Simulation summary

r2SCAN+rVV10 gives rock-salt ScP a formation energy from the elements of -1.71 eV/atom. Experimentally, ScP (Fm-3m) has a formation enthalpy of -343 kJ/mol (298 K, Knudsen effusion at 1767-2209 K).

r2SCAN gives CuAsO₄ (I4₁md) a formation energy from the elements of -0.95 eV/atom.

r2SCAN+U gives Mn₂Na₄O₅ (Fddd) a formation energy from the elements of -1.89 eV/atom.

r2SCAN+rVV10 predicts that K₃PS₄ (Pnma) has a formation energy from the elements of -1.20 eV/atom.

r2SCAN gives Ni₃₆Ti₁₂C (P4mm) (nonmagnetic calculation) a formation energy from the elements of -0.39 eV/atom.

LDA predicts that Al₄La₃Ge₂ (C2/m) has a formation energy from the elements of -0.67 eV/atom.

PBEsol gives InPd₃NiLa (R3m) a formation energy from the elements of -0.59 eV/atom.

r2SCAN predicts that Mg₃SeS₂ (Cc) has a formation energy from the elements of -1.58 eV/atom.

r2SCAN predicts that Zn₅Y₆Si (Cmmm) has a formation energy from the elements of -0.44 eV/atom.

SevenNet-0+D3(BJ) (machine-learned potential) predicts that ordered GaTa₀.₅Nb₀.₅O₄ (P2) has a formation energy from the elements of -2.42 eV/atom.

r2SCAN gives Ni₂BaP₄ (I4/mmm) a formation energy from the elements of -0.76 eV/atom.

r2SCAN+rVV10 gives ZnNaCsCl₄ (P2₁/m) a formation energy from the elements of -1.93 eV/atom.

r2SCAN predicts that MgCa₂PAs (Cmc2₁) has a formation energy from the elements of -1.26 eV/atom.

r2SCAN+U predicts that V₃P₄O₁₄ (P2₁/c) has a formation energy from the elements of -2.50 eV/atom.

r2SCAN predicts that IrRuMnTa (F-43m) has a formation energy from the elements of -0.56 eV/atom.

r2SCAN predicts that Ag₈GeS₆ (Pmn2₁) has a formation energy from the elements of -0.23 eV/atom. Experimentally, Ag8GeS6 (Pna21) has a formation enthalpy of -287.9 kJ/mol, or -0.1989 eV/atom (powder, 298 K, EMF with Ag4RbI5 solid electrolyte).

r2SCAN gives ScCaCsF₆ (Imma) a formation energy from the elements of -3.98 eV/atom.

HSE06 predicts that CrWCu8 (P2/m) has a formation energy from the elements of 0.32 eV/atom.

AM05 gives Cu₂Hg₃Ca₂ (C2/m) (remark: doubtful: it includes the strain energy of another functional's geometry) a formation energy from the elements of -0.41 eV/atom.

HSE06+D3 gives Be₂PoTe (Pna2₁) a formation energy from the elements of -0.27 eV/atom.

PBEsol gives Cd5SSe4 (I-4) a formation energy from the elements of -0.58 eV/atom.

r2SCAN+U predicts that a disordered solid solution of NiRh₀.₅Mn₀.₅F₆ (R-3) has a formation energy from the elements of -2.21 eV/atom.

r2SCAN predicts that TiPdSr₂O₆ (P2₁/c) has a formation energy from the elements of -2.54 eV/atom.

r2SCAN gives Pt₅Y₃Se (I4/mmm) a formation energy from the elements of -1.35 eV/atom.